Simulation summary

With r2SCAN, we obtain for TlCuTiSe3 (P21/m) a nearest neighbours (Cu–Se) of 2.39 Å, a nearest neighbours (Ti–Se) of 2.49 Å and a nearest neighbours (Tl–Se) of 3.21 Å.
Calculations on Tl4Cu9O8 (C2/m) with r2SCAN+U+rVV10 yield a formation energy of -0.54 eV per atom.
With r2SCAN, we obtain for Y3Cu11 (Immm) a plasma frequency of 4.15 eV, a rms Fermi velocity of 4.57 ×10⁵ m/s, a resistivity times mean free path of 14.4 ×10⁻¹⁶ Ω m², a lowest plasma frequency of 3.46 eV, a highest plasma frequency of 5.27 eV and a resistivity times mean free path along best axis of 9.55 ×10⁻¹⁶ Ω m².
With HSE06, we obtain for a vanadium-for-La substitution in a-La18.18Si18.18O63.64 (remark: this method failed its lab check; a learned potential made the glass) a standard deviation over sites of the transition level above valence band (+2/+1) of 0.70 eV, a standard deviation over sites of the transition level above valence band (+1/0) of 0.49 eV and a standard deviation over sites of the transition level above valence band (0/-1) of 0.40 eV.
With PET-OMat-S (machine-learned potential), we obtain for Pb4CdS2Se3 (R3m) (remark: without LO-TO splitting) a highest zone-center phonon frequency of 218 cm⁻¹.
Calculations on Ba5Sb2O2 (Ima2) with r2SCAN yield a net magnetic moment of 0.00 μB per atom.
Calculations on an a-SiO2/largely crystalline HfO2 stack with a dipole layer of 75% W/25% Lu oxide with r2SCAN with HSE06's opening (remark: a learned potential made the glass) yield a calculated slab gap of 3.758 eV.
Calculations on SrLi2S2 (I41/amd) with PBEsol yield a volume of 21.9 Å³ per atom.
With r2SCAN + SOC, we obtain for conduction-band electrons in CdBeSe2 (Pna21) a Seebeck coefficient at 600 K (doping 1e+18 per cm³) of -376 μV/K, a Seebeck coefficient at 600 K (doping 1e+19 per cm³) of -189 μV/K and a Seebeck coefficient at 600 K (doping 1e+20 per cm³) of -61 μV/K.
Calculations on EuPd2Si2 (I4/mmm) with r2SCAN yield a quadrupole coupling size (Pd) of 17.8 MHz, a highest NQR line (Pd) of 5.34 MHz, a field gradient Vzz (Si) of 1.46 ×10²¹ V/m² and a field gradient's asymmetry (Si) of 0.04.
Calculations on Pu3Al (Pm-3m) with r2SCAN yield a nearest neighbours (Pu–Al) of 3.28 Å and a nearest neighbours (Pu–Pu) of 3.28 Å.
With r2SCAN, we obtain for Sr2Cu4Ge3Sb (P-4m2) a colour CIELAB (L*) of 73, a colour CIELAB (a*) of 9, a colour CIELAB (b*) of 15 and a colour CIELAB (C*) of 18.
With r2SCAN, we obtain for SbAs2P (P4mm) a unscreened plasma energy of free electrons of 2.86 eV, a least unscreened plasma energy over polarisations of 1.01 eV, a lowest plasmon of 18.14 eV, a plasmonic quality −ε1/ε2 at 633 nm of 0.58, a sunlight absorbed by an opaque piece of 24 % and a daylight through a 10 nm film of 14 %.
With r2SCAN, we obtain for AgCu2O4 (I41/a) a wavelength (dip in reflectance) of 670 nm and a reflectance (dip in reflectance) of 36 %.
Calculations on Rb3PrTm2Se6 (C2/m) with r2SCAN+rVV10 (remark: 4f levels left out) yield an energy above hull of 7 meV/atom and a density of 5.51 g/cm³.
With r2SCAN+rVV10, we obtain for CuNb4C2S4 (P3m1) a resistivity times mean free path along worst axis of 387 ×10⁻¹⁶ Ω m².
Calculations on ThCr2Si2-type BaPd2As2 (pressure: 3 GPa) with r2SCAN yield a volume of 20.5 Å³ per atom.
Calculations on Sc6InP2S3 (C2/m) with r2SCAN yield a unscreened plasma energy of free electrons of 3.18 eV, a least unscreened plasma energy over polarisations of 2.91 eV, a lowest plasmon of 17.88 eV, a sunlight absorbed by an opaque piece of 53 %, a daylight through a 10 nm film of 43 % and a width of hyperbolic range of 0.00 eV.
With r2SCAN+rVV10, we obtain for a neutral Co vacancy in RuCo2PtAl4 (R-3m) (32-atom cell, from the pure elements) (remark: doubtful) a formation energy of 0.88 eV.
With r2SCAN+rVV10, we obtain for SrGa2Se4 (Cccm) an electron mass (along a) of 0.32 m_e, an electron mass (along c) of 0.38 m_e and an electron mass (along b) of 0.42 m_e.
With SevenNet-0 (machine-learned potential), we obtain for BaRh3Al2 (P6/mmm) a lowest optical phonon at the zone centre (negative if imaginary) of 44.67 cm⁻¹.
With r2SCAN, we obtain for Na2CuSiS4 (I-4) a field gradient Vzz (S) of 10.4 ×10²¹ V/m², a field gradient's asymmetry (S) of 0.55, a quadrupole coupling size (S) of 17.5 MHz and a highest NQR line (S) of 9.16 MHz.
With DD-RSH-CAM, we obtain for a C-for-N substitution in Sr2NF (Fd-3m) a transition level above valence band (+1/0) of 1.69 eV, a transition level below conduction band (+1/0) of 1.60 eV, a transition level above valence band (0/-1) of 2.60 eV and a transition level below conduction band (0/-1) of 0.70 eV.
With r2SCAN, we obtain for Rb2U3NpO12 (R-3m) a net magnetic moment of 0.06 μB per atom.
In experiments on Cu2MgSiSe4 (Pmn21), the volume is 21.98 Å³/atom (293 K, diffraction). Calculations on Cu2MgSiSe4 (I-42m) with r2SCAN+rVV10 yield a volume of 21.7 Å³ per atom.
With r2SCAN, we obtain for BaPtGe2Si (I4mm) a resistivity times mean free path along worst axis of 19.2 ×10⁻¹⁶ Ω m².
Calculations on LaMg6Ge2 (P4/mmm) with r2SCAN yield a volume of 22.4 Å³ per atom.
With r2SCAN, we obtain for MgSnN2 (Pna21) a rms displacement at 298 K (N, a) of 0.072 Å, a rms displacement at 298 K (N, b) of 0.071 Å and a rms displacement at 298 K (N, c) of 0.074 Å.
With SevenNet-0 (machine-learned potential), we obtain for Li2AgPSe3S (Cm) (remark: doubtful: it relaxed to a cell whose proportions differ from the given one's by over 8%) a bulk modulus of 19 GPa.
With r2SCAN, we obtain for the 99Ru Mössbauer resonance in TiTa2Ru3 (P4/mmm) a mean isomer shift against Ru metal of 0.01 mm/s.
Calculations on Mg2Zn2SeTe3 (P-4m2) with MACE-MPA-0 (machine-learned potential) yield a bulk modulus of 42 GPa.
Calculations on a (11-22)-oriented Lu5Ge3 surface (P63/mcm) with r2SCAN yield a surface energy of 1.37 J/m².